First-principles data

We ran r²SCAN on the (100) face of Cs₂Zn₃Sn₂ (I2₁3) and found that its surface IP is 2.45 eV.

We ran LDA on the (010) face of bismuth niobate (C2/c) (slab thickness = 5.6 Å) and found that its theoretical lowest direct bandgap is 2.748 eV. In experiments on bulk BiNbO4 (P-1), the band gap is 3.36 eV (powder, diffuse reflectance).

We ran r²SCAN on CaSc₂Pd₃ (P4/mmm) and found that its energy below which phonons contribute half of the electrical resistivity at 77 K is 9.3 meV.

When Al migration by the vacancy mechanism in theta-CuAl2 (I4/mcm) (path: the easiest) is calculated with r2SCAN on a learned potential's paths, the migration energy ΔE_m is 0.60 eV.

We ran HSE on HfTiGe (I4/mmm) and found that its incompressibility is 143 GPa.

When LiRhS2 (R-3m) is calculated with PET-MAD-S 1.6 (machine-learned potential), the incompressibility is 71 GPa.

We ran r²SCAN on Ni₆RhIr (P6̄m2) and found that its DOS(E_F) is 1.36 per eV per atom.

We ran PET-OMat-S (machine-learned potential) on anti-rutile dititanium nitride (uniaxially strained by +1.5% along [110]) and found that its mean atomic volume is 12.5 A^3/atom. Experimentally, unstrained Ti2N (P42/mnm) has a volume of 12.37 Å³/atom (diffraction).

When Ag₄ZnAl (Cmmm) is calculated with r²SCAN (remark: metallic, and in good metals electrons carry most of the heat), the Pugh's ductility index (B/G) is 4.54, the speed of longitudinal sound waves is 3.95 km s⁻¹, the transverse elastic wave velocity v_t is 1.63 km s⁻¹, the Debye-averaged speed of sound is 1.85 km s⁻¹, the T_D is 217 K and the minimum lattice contribution to the thermal conductivity is 0.63 W/mK.

When NiCu (Pm3̄m) is calculated with r²SCAN, the DOS near E_F (about ±0.2 eV) is 1.421 states/eV per atom, the mean Fermi speed is 1.986 10⁵ m/s, the spin polarization near the Fermi level is -68.78 % and the highest spin magnetic moment among all atomic sites is 0.228 Bohr magnetons.

When Au₂Al₂Bi (I4/mmm) is calculated with r²SCAN, the Bi quadrupolar coupling constant C_Q (absolute value) is 115 MHz and the highest ν_NQR(Bi) is 19.1 MHz.

We ran r²SCAN on Sr3PtCu (P21/m) and found that its perceptual lightness L* is 72, its CIELAB a* is 2, its b* (CIELAB color) is 7 and its C*_ab is 7.

When CdBeS₂ (Pmc2₁) is calculated with r²SCAN, the NLO coefficient d_powder is 5.99 pm/V, the largest second-harmonic generation d coefficient for all-parallel polarisations is 12.2 pm/V and the Miller coefficient is 0.075 pm/V.

When hole-type charge carriers in Ag₂AuPS₄ (Fmm2) is calculated with HSE06 + spin-orbit coupling, the peak relaxation-time-normalized power factor at 300 K is 15 ×10¹⁰ W/(m K² s), the peak relaxation-time-normalized power factor at 600 K is 32 ×10¹⁰ W/(m K² s) and the peak relaxation-time-normalized power factor at 900 K is 42 ×10¹⁰ W/(m K² s).

We ran HSE on CuNiF4 (Pc) and found that its theoretical band gap E_g is 4.44 eV.

We ran r2SCAN with HSE06 band edges on Zn on Mg's site in Mg2ZnN2 (I4/mmm) (in equilibrium with the phases into which the crystal would decompose) and found that its defect formation energy of the +1 charge state for E_F at the valence band edge is 0.72 eV.